DFT results

Formula & Space group & Case & Method & Remark & Result & experiment \\
\hline
SnAuCa$_4$N$_2$ & Amm2 & - & r²SCAN & - & λ at the reflectance dip 630 nm; reflectivity at the dip 29 % & - \\
TiCr$_2$S$_4$ & C2/m & - & r²SCAN + spin-orbit coupling & - & Ti orbital moment for magnetization along the b axis -0.013 Bohr magnetons & - \\
Rh2IrAl & I4/mmm & - & r²SCAN & - & electronic DOS at the Fermi energy 0.46 per eV per atom & - \\
Ga$_{11}$AgBa & C2/m & - & r²SCAN & - & resistivity–mean free path product along the worst axis 16.7 ×10⁻¹⁶ Ω m² & - \\
brannerite-type magnesium metavanadate & - & positive charge carriers (holes) & HSE06 + spin-orbit coupling & - & 900 K Seebeck coefficient when doped to 1e+18 carriers per cubic centimeter 826 uV/K; 900 K Seebeck coefficient when doped to 1e+19 carriers per cubic centimeter 628 uV/K; 900 K Seebeck coefficient when doped to 1e+20 carriers per cubic centimeter 430 uV/K; 900 K Seebeck coefficient when doped to 1e+21 carriers per cubic centimeter 233 uV/K & - \\
SeF$_6$ (selenium hexafluoride) & Im$\bar{3}$m & at a pressure of 6 GPa & MN15-L & doubtful & hole effective mass m$_h$* harmonically averaged over directions 4.475 mₑ & - \\
W$_2$InYO$_8$ & P$\bar{3}$m1 & - & DD-r²SCANH & doubtful: the result may owe much to the strain of another method's geometry & calculated E$_g$ (direct) 6.548 eV & - \\
V$_3$KSi$_2$O$_9$ & P6$_3$/mmc & - & r²SCAN+U & - & net spin moment 0.0 μB per atom & - \\
BaZnO$_2$ (barium zincate) & P3$_1$21 & (11$\bar{2}$2) surface & r²SCAN & - & specific surface energy 0.9 J/m2 & - \\
Rh$_6$Mn$_4$O$_{19}$(0 1 0) slab & P$\bar{1}$ & - & r²SCAN & - & work function Φ 5.7 eV & - \\
Cu$_3$Na$_2$RbP$_2$ & R$\bar{3}$m & - & PET-OMAD-S (machine-learned potential) & - & E$_f$ -0.3 eV per atom & - \\
α-lithium oxide & - & +1.5% axial strain in the [001] direction & rigid-ion Morse (force field) & without LO-TO splitting & ω$_{max}$(Γ) 561 cm^-1 & unstrained Li2O (antifluorite, Fm-3m): highest zone-centre phonon = 520 cm⁻¹ (powder, Raman spectroscopy) \\
Al$_3$OsTa$_2$ & P6$_3$/mmc & - & PBEsol & - & G 110 GPa; tensile modulus 280 GPa & - \\
AlGaB$_2$O$_6$ & C2/c & - & DD-RSH-CAM with spin-orbit coupling & - & calculated E$_g$^dir − E$_g$ (DD-RSH-CAM) 0.23 eV & - \\
Al$_4$SrBaO$_4$Se$_4$ & C222 & - & r²SCAN & - & atomic volume 23 Å³ per atom & - \\
CeMgS3 & P21/m & - & r²SCAN & - & electric field gradient V$_{zz}$ at Mg -0.71 ×10²¹ V/m²; quadrupole asymmetry parameter for magnesium 0.23; absolute value of the nuclear quadrupole coupling constant of magnesium 3.40 MHz; highest NQR transition frequency for Mg 1.01 MHz & - \\
rutile titanium dioxide & - & - & GW (G0W0 from PBEsol) & - & calculated bandgap energy 3.3 eV & band gap = 3.02 eV (rutile, indirect) \\
Rb$_{2}$NaAsBr$_{6}$ & No. 14 & - & r²SCAN+rVV10 & - & electron effective mass along b 0.59 mₑ; electron effective mass m$_e$* at 6° from the (001) normal 0.64 mₑ; electron effective mass at 6° from the a axis 0.91 mₑ & - \\
RhCuLiF$_6$ & C2/c & - & r²SCAN & - & atomic volume 11 Å³ per atom & - \\
ZrCoNiSi2 & I-4m2 & +2% uniaxial strain along [001] & LAK & - & net spin moment 0.3 μB per atom & - \\
amorphous La$_2$O$_3$–Nb$_2$O$_5$–HfO$_2$–Bi$_2$O$_3$ (42.7 mol% La$_2$O$_3$, 16.2 mol% Nb$_2$O$_5$, 29.1 mol% HfO$_2$, 12 mol% Bi$_2$O$_3$) & - & - & r²SCAN+rVV10 & a learned potential made the glass & isochoric specific heat capacity from harmonic phonons at 500 K 0.363 J/g·K; isochoric specific heat capacity from harmonic phonons at 600 K 0.372 J/g·K & - \\
CaScO$_5$As & C2/c & conduction-band electrons & r²SCAN + spin-orbit coupling & - & 900 K Seebeck coefficient when doped to 1e+18 carriers per cubic centimeter -554 uV/K; 900 K Seebeck coefficient when doped to 1e+19 carriers per cubic centimeter -358 uV/K; 900 K Seebeck coefficient when doped to 1e+20 carriers per cubic centimeter -173 uV/K & - \\
LaGaOS2 & Pbcm & (111) surface, ending in GaS2 over O, from the bulk band edges & r²SCAN & - & valence band maximum below the vacuum level 5.9 eV & - \\
weberite CrNiNa$_2$F$_7$ & - & - & r²SCAN+U & - & N$_V$ (300 K) 2.2e+21 cm⁻³; spacing between the uppermost valence band and the next one of like spin 0.00 eV; energy separation between the spin-up and spin-down valence-band maxima 0.13 eV & - \\
Pt$_3$Ni(0 0 1) slab & I4/mmm & outermost layer 2 Pt, subsurface NiPt and, on the other side, outermost layer NiPt, subsurface 2 Pt & r²SCAN & - & average surface energy 2.12 J/m2; mean direction-averaged surface stress (tensile positive) 2.7 N/m & - \\
BaAl$_2$S$_4$ (barium thioaluminate) & Cccm & - & r²SCAN+rVV10 & - & Al–S nearest-neighbor distance 2.24 Å; Ba–S nearest-neighbor distance 3.25 Å & - \\
TiV2Ru & F-43m & - & mBEEF & - & atomic volume 14 Å³ per atom & - \\
NiGa2CrO6 & C2/c & at 600 K & r²SCAN+U & - & lattice heat conductivity 8.2 W/(m K); k$_L$ (no isotope scattering) 8.3 W/(m K); lattice thermal conductivity κ$_L$ for 100 nm grains 5.2 W/(m K); lattice contribution to the thermal diffusivity 2.3 mm²/s; C$_V$ per unit volume 3.63 MJ/(m³ K); heat-capacity-weighted anharmonic phonon linewidth as a percentage of frequency 2.1 & - \\
NbTi & P2$_1$/m & - & r²SCAN & - & resistivity–mean free path product along the worst axis 17.4 ×10⁻¹⁶ Ω m²; charge-current spin polarization P$_j$ 8 % & - \\
Bi$_2$VZr$_6$ & P$\bar{6}$2m & - & r²SCAN & - & absolute value of the nuclear quadrupole coupling constant of bismuth 44.7 MHz; highest NQR transition frequency for Bi 7.31 MHz & - \\
InPdRuCd & F$\bar{4}$3m & - & PET-OMat-S (machine-learned potential) & without LO-TO splitting & ω$_{max}$(Γ) 173 cm^-1 & - \\
Y2O2Te & Fddd & - & r²SCAN & - & energy offset between the first and second valence bands 0.40 eV & - \\